compound & space group & case & theory & remark & result & experiment \\
\hline
krypton (Kr) & No. 225 & - & DFT-LDA & - & average volume per atom 37.8 Å³/atom & - \\
In2Ta3Se6 & P-6m2 & - & rev-vdW-DF2 & - & average volume per atom 22.6 Å³/atom & - \\
strontium pentafluoroaluminate (SrAlF5) & No. 14 & point defect Sr_i & r²SCAN with HSE06 band edges & further charges may be stable & FWHM at 300 K of the luminescence from hole capture by a centre of charge +1 0.65 eV & - \\
Ba2AgZn3In4 & No. 115 & - & r2SCAN meta-GGA & - & mass per unit volume 6.65 g/cm^3 & - \\
thallous dichromate (Tl2Cr2O7) & No. 160 & - & r2SCAN meta-GGA & - & average volume per atom 11.4 Å³/atom & Tl2Cr2O7 (P-1): volume 16.72 Å³/atom (diffraction) \\
P63/mmc NiAs(10-11) on Pnma LaAsTe(101) & - & - & r²SCAN+rVV10 & - & closest atomic contact across the interface 2.39 Å; dipole-induced potential shift at the interface 0.967 eV & - \\
Zn2Ga5Sn & No. 71 & - & r2SCAN meta-GGA & - & intensity reflection coefficient at 450 nm 88 %; intensity reflection coefficient at 550 nm 87 %; intensity reflection coefficient at 633 nm 86 %; intensity reflection coefficient at 650 nm 86 % & - \\
Sc3Pt2Zn & No. 164 & - & r2SCAN meta-GGA & - & C_abs/V of a small sphere in water (400–700 nm) 27 μm²/μm³; C_abs/V of a small sphere in water (700–1350 nm) 6.5 μm²/μm³ & - \\
Ca2PtNiN & No. 123 & point defect Pb_Pt, 1 of 6 replaced & SG4 & - & substitution energy 0.77 eV & - \\
ScPt4Al3 & R-3m & - & r2SCAN meta-GGA & - & formation energy -1.12 eV per atom & - \\
CoPtSbO6 & No. 102 & - & r²SCAN+U & - & me* 19.00 m₀ & - \\
Ba2Sr2Se3Te & No. 139 & at 8 GPa & GGA-PBEsol & - & me* 0.30 m₀ & - \\
ZrTiSe4 & No. 10 & CB electrons & HSE06 + SOC & - & thermopower at 600 K for a doping level of 1e+18 cm⁻³ 66 uV/K; thermopower at 600 K for a doping level of 1e+19 cm⁻³ -222 uV/K; thermopower at 600 K for a doping level of 1e+20 cm⁻³ -263 uV/K; thermopower at 600 K for a doping level of 1e+21 cm⁻³ -121 uV/K & - \\
NbW4Cr & No. 123 & - & r2SCAN meta-GGA & - & C_abs/V of a small sphere in water (400–700 nm) 11 μm²/μm³; C_abs/V of a small sphere in water (700–1350 nm) 3.8 μm²/μm³ & - \\
Sc4CoAl3 & No. 123 & - & r2SCAN meta-GGA & - & intensity reflection coefficient at 450 nm 52 %; intensity reflection coefficient at 550 nm 55 %; intensity reflection coefficient at 633 nm 53 %; intensity reflection coefficient at 650 nm 54 % & - \\
In3BiSe & No. 11 & - & HSE06 hybrid DFT & - & calculated energy band gap 0.00 eV & - \\
niobium(V) fluoride (NbF5) & No. 26 & - & r²SCAN+rVV10 & - & Nb 4d PDOS per atom integrated over occupied states 2.2; centroid of the occupied Nb 4d PDOS (E_VBM = 0) -2.83 eV; F 2p PDOS per atom integrated over occupied states 5.4; centroid of the occupied F 2p PDOS (E_VBM = 0) -1.38 eV & - \\
zircon-structured YPO4(100) with a Pt(001) overlayer & - & - & r²SCAN+rVV10 with HSE06 band edges & - & Schottky barrier Φn 4.56 eV & - \\
Ca2Ir2Ge2B & No. 12 & - & r2SCAN meta-GGA & - & perceptual lightness L* 69; a* coordinate in CIELAB color space 2; CIELAB b* (+ yellow, − blue) -2; chroma C* 3 & - \\
film of trigonal Si3N4(10-10) on HgCdTe2(100) [zincblende (110)] & - & - & r²SCAN+rVV10 with HSE06 band edges & - & valence-band edge of Si3N4 above that of HgCdTe2 -1.55 eV; conduction-band edge of Si3N4 above that of HgCdTe2 4.16 eV & - \\
Al2SiTe & No. 122 & point defect V_Si & DD-RSH-CAM & further charges may be stable & E(0/2+) - E_VBM 0.35 eV; E_CBM - E(0/2+) 1.30 eV; E(2−/0) - E_VBM 1.24 eV; E_CBM - E(2−/0) 0.41 eV & - \\
alpha-dibismuth trimolybdenum dodecaoxide & - & point defect Bi_Mo, crystallographic site 4e at (0.04, 0.61, 0.42), synthesis conditions most favoring the defect & r²SCAN with HSE06 band edges & - & ΔHf (EF = E_VBM + Eg/2) 3.38 eV & - \\
CaAu2Si & Cmcm & - & r2SCAN meta-GGA & - & Vzz(Ca) -1.04 ×10²¹ V/m²; electric field gradient asymmetry η at the calcium nucleus 0.47; magnitude of e²qQ/h at the Ca site 1.03 MHz; max. NQR freq. (Ca) 0.215 MHz; Vzz(Si) -0.68 ×10²¹ V/m²; electric field gradient asymmetry η at the silicon nucleus 0.49 & - \\
Ti6NS2 & C2/m & - & r2SCAN meta-GGA & - & modulus of rigidity (G) 86.7 GPa; E 222 GPa; Poisson coefficient 0.28; mass per unit volume 4.97 g/cm^3; bulk modulus B 163 GPa; universal anisotropic index 1.2 & - \\
La5In2Si2 & Cmce & - & r2SCAN meta-GGA & - & shortest Si–Si bond length 2.47 Å; La–Si nearest-neighbor distance 3.18 Å; La–In nearest-neighbor distance 3.29 Å & - \\
Ti5ON4 & No. 87 & spin-orbit: if heavy & isotropic Eliashberg theory in r²SCAN & - & isotropic Migdal–Eliashberg critical temperature 10.6 K & - \\
Ag2InGaTe4 & I-42m & at 300 K & r²SCAN+rVV10 & - & percentage ratio of third-order to harmonic forces under classical thermal sampling 23; percentage of the inverse lifetime of heat-carrying phonons due to four-phonon collisions 30; percent of lattice heat conduction due to interband phonon tunneling 7 & - \\
ScInF6 & No. 148 & - & r2SCAN meta-GGA & - & C15 -1.6 GPa & - \\
HP2-SiS2 & P21/c & at 300 K & r2SCAN meta-GGA & - & grain-interior phonon thermal conductivity parallel to a at 100 nm grain size 2.2 W/(m·K); single-grain lattice thermal conductivity κl (b axis, 100 nm grain) 2.8 W/(m·K); phonon thermal conductivity in the c direction inside one 100 nm grain 2.1 W/(m·K) & - \\
GaSi3 & P-1 & - & r2SCAN meta-GGA & - & magnetization M 0.00 μB/atom & - \\
BaHfAs2O8 & No. 12 & - & r²SCAN+D3(BJ)-ATM & - & formation energy -2.44 eV per atom & - \\
AgIr3O8 & No. 65 & - & r2SCAN meta-GGA & - & mass per unit volume 10.17 g/cm^3; ΔE vs. competing phases 40 meV atom⁻¹; cohesive energy Ec 4.62 eV per atom; total density of states (TDOS) at EF 0.64 per eV per atom & - \\